DFT results

Crystal	Space group	Functional	Remark	Result	measured
iron(III) tellurate	P2_1	r2SCAN+U+rVV10	-	max. atomic moment 3.90 Bohr magnetons; spontaneous magnetization 0.00 T; FM stabilisation energy against the most favourable competing order -144 meV per magnetic atom	Fe2TeO6 (P42/mnm): ordered moment 4.19 μB (for Fe, 4.2 K)
Co2FeO4	Imma	r2SCAN	-	max. atomic moment 3.52 Bohr magnetons; spontaneous magnetization 0.34 T; FM stabilisation energy against the most favourable competing order -197 meV per magnetic atom	Co2FeO4 (spinel, Fd-3m): saturation moment per atom 0.14 μB (0 K)
GdBi6Te2	P-3m1	r2SCAN	-	max. atomic moment 7.04 Bohr magnetons; spontaneous magnetization 0.00 T; absolute value of the spin polarization at EF 0.0 %; FM stabilisation energy against the most favourable competing order 0.0 meV per magnetic atom	-
La5DyAl2	Pmmn	r2SCAN	4f moments left out; the magnetic order is undecided	max. atomic moment 0.09 Bohr magnetons; spontaneous magnetization 0.03 T; absolute value of the spin polarization at EF 2 %; FM stabilisation energy against the most favourable competing order 1 meV per magnetic atom	-
hcp cobalt metal	-	PBE	-	max. atomic moment 1.69 Bohr magnetons; spontaneous magnetization 1.73 T; absolute value of the spin polarization at EF 64 %; FM stabilisation energy against the most favourable competing order 101 meV per magnetic atom	ordered moment 1.71 μB (powder, for Co), saturation magnetisation 1.817 T (hcp)
LaEuIn4	P6_3/mmc	r2SCAN	-	max. atomic moment 6.90 Bohr magnetons; spontaneous magnetization 0.50 T; absolute value of the spin polarization at EF 7 %; FM stabilisation energy against the most favourable competing order 7 meV per magnetic atom	-
Pt2NiAl	Fm-3m	r2SCAN	-	max. atomic moment 0.53 Bohr magnetons; spontaneous magnetization 0.09 T; absolute value of the spin polarization at EF 44 %; FM stabilisation energy against the most favourable competing order 6 meV per magnetic atom	-
iron tetrapolyvanadate	P2_1/c	r2SCAN+U	-	max. atomic moment 4.00 Bohr magnetons; spontaneous magnetization 0.00 T; FM stabilisation energy against the most favourable competing order -6 meV per magnetic atom	-
KSrTiOsO6	P4/nmm	r2SCAN+U	-	max. atomic moment 1.17 Bohr magnetons; spontaneous magnetization 0.00 T; absolute value of the spin polarization at EF 0.0 %; FM stabilisation energy against the most favourable competing order -176 meV per magnetic atom	-
Rb2BaCrBr6	P-1	r2SCAN+rVV10	-	max. atomic moment 3.53 Bohr magnetons; spontaneous magnetization 0.00 T; FM stabilisation energy against the most favourable competing order -2 meV per magnetic atom	-
iron diiodide	Ibam	r2SCAN+rVV10	-	max. atomic moment 3.42 Bohr magnetons; spontaneous magnetization 0.00 T; FM stabilisation energy against the most favourable competing order -9.9 meV per magnetic atom	FeI2 (CdI2 type, P-3m1): ordered moment 3.7 μB (for Fe)
1T-manganese disulphide	P-3m1	r2SCAN	the magnetic order is undecided	max. atomic moment 3.02 Bohr magnetons; spontaneous magnetization 0.60 T; FM stabilisation energy against the most favourable competing order 0.0 meV per magnetic atom	MnS2 (pyrite, Pa-3): ordered moment 5 μB (for Mn)